First-principles data

Crystal  Space group  Case  Method  Remark  Result  observed
Al2ZnIr2NiTi3  Amm2  -  r²SCAN  -  d_NN(Ni–Al) 2.40 Å; d_NN(Ni–Zn) 2.45 Å; d_NN(Ir–Al) 2.63 Å; d_NN(Ti–Ir) 2.66 Å  -
In4PtPdSr2  Amm2  -  r²SCAN  -  elastic tensor component C11 89.3 GPa; elastic tensor component C12 59.9 GPa; elastic tensor component C13 32.0 GPa; elastic tensor component C22 109 GPa; elastic tensor component C23 41.7 GPa; elastic tensor component C33 64.4 GPa  -
Sn3As  Pmm2  -  r2SCAN+rVV10  -  width of the hyperbolic region 0.00 eV; mean ε2 over 800–2500 nm (interband only, no Drude term) 63  -
Al2PtRhLa  P4/nmm  -  r²SCAN  -  product of resistivity and electron mean free path along the least favourable axis 31.2 ×10⁻¹⁶ Ω m²  -
orthorhombic LaYO3  Pnma  (110) surface  r²SCAN  -  surface energy 1.3 J/m²  -
Ta5Mo4Zn  P4/mmm  -  r²SCAN  metallic, and in good metals electrons carry most of the heat  B/G 2.92; longitudinal elastic wave velocity (v_l) 4.86 km/s; transverse elastic wave velocity v_t 2.36 km/s; mean acoustic wave velocity 2.65 km/s; T_Debye 310 K; minimum lattice thermal conductivity 0.82 W/(m·K)  -
Al2AuCa  Cmcm  -  GGA-PBEsol  -  cell volume per atom 20 Å³ per atom  -
TiN(001) on LaScO3(100) (orthorhombic perovskite structure)  -  -  r2SCAN+rVV10  this method failed a lab check: a work of adhesion's change between two substrates  interface separation energy 1.06 J/m²; work of adhesion W_ad (at most 2γ_metal) 1.06 J/m²; contact angle (CA) 114 deg  -
V2TiSe4  C2/m  -  r²SCAN  -  highest spin moment in any atom-centred sphere 2.10 μB  -
Cu5Ag3  P4/mmm  -  r²SCAN  -  Re ε_r at 633 nm wavelength -13; ε_2 at 633 nm 5.8  -
CaBa3Te4  P2/c  -  HSE  -  calculated bandgap 2.3 eV  -
MnGeF6  Fm-3m  -  r2SCAN+U  -  energy above the convex hull 17 meV atom⁻¹; density 3.38 g/cm3  -
BaSrCa2Te4  P2/m  -  r2SCAN+rVV10  -  specific isochoric heat capacity c_v at T = 298 K 0.239 J/(g K)  -
SrCaO4  C2  -  r²SCAN  -  softest optical mode frequency at q = 0 (negative if unstable) 130.9 cm^-1; isotropic average of the lattice thermal conductivity tensor at 300 K 5.933 W/(m·K); lattice thermal conductivity (κ_xx + κ_yy + κ_zz)/3 at 300 K with one isotope per element 5.955 W/(m·K)  -
Bi3Ba  Pm-3m  -  r2SCAN+rVV10  -  interband ε_2 at 0.5 eV 73; interband ε_2 at 0.75 eV 59; interband ε_2 at 1 eV 42; interband ε_2 at 1.25 eV 37; interband ε_2 at 1.5 eV 25; interband ε_2 at 2 eV 14  -
In3RhMg2  P6_3/mmc  -  r²SCAN  -  reflectance at a wavelength of 450 nm 63 %; reflectance at a wavelength of 550 nm 63 %; reflectance at a wavelength of 633 nm 60 %; reflectance at a wavelength of 650 nm 59 %  -
Al3NiCo2  P3m1  (11-20) surface plane, film thickness 8.1 Å  r²SCAN  doubtful  surface energy 1.6 J/m²  -
S (sulfur)  P3_221  biaxial ε_∥ = +3%, (11-20) plane  DFT-LDA  doubtful: it relaxed to a cell whose proportions differ from the given one's by over 8%  cell volume per atom 22 Å³ per atom  unstrained S (Fddd): volume 26.15 Å³/atom (293 K, diffraction)
Nb3LaO6  P6_322  -  r²SCAN  -  cell volume per atom 14 Å³ per atom  -
Ga6PuPa  P-6m2  -  r²SCAN  -  saturation magnetic polarisation J_s 0.35 T; spin polarisation at the Fermi level 21 %  -
Ni9NbSi2  P4/mmm  -  r²SCAN  -  cell volume per atom 11 Å³ per atom  -
Pt6CoV  P4/mmm  -  r²SCAN  -  modulus of the V atomic spin moment with SO coupling 1.35 μB; modulus of the Co atomic spin moment with SO coupling 2.28 μB  -
Ag3Pt4  I4/mmm  -  GGA-PBEsol  without LO-TO splitting  maximum zone-center phonon frequency (no LO-TO splitting) 186 cm^-1  -
Al4ScY  F-43m  -  r²SCAN  -  mean Bader effective charge Q_B of Y 1.38 e; mean Bader effective charge Q_B of Sc 1.35 e; mean Bader effective charge Q_B of Al -0.68 e  -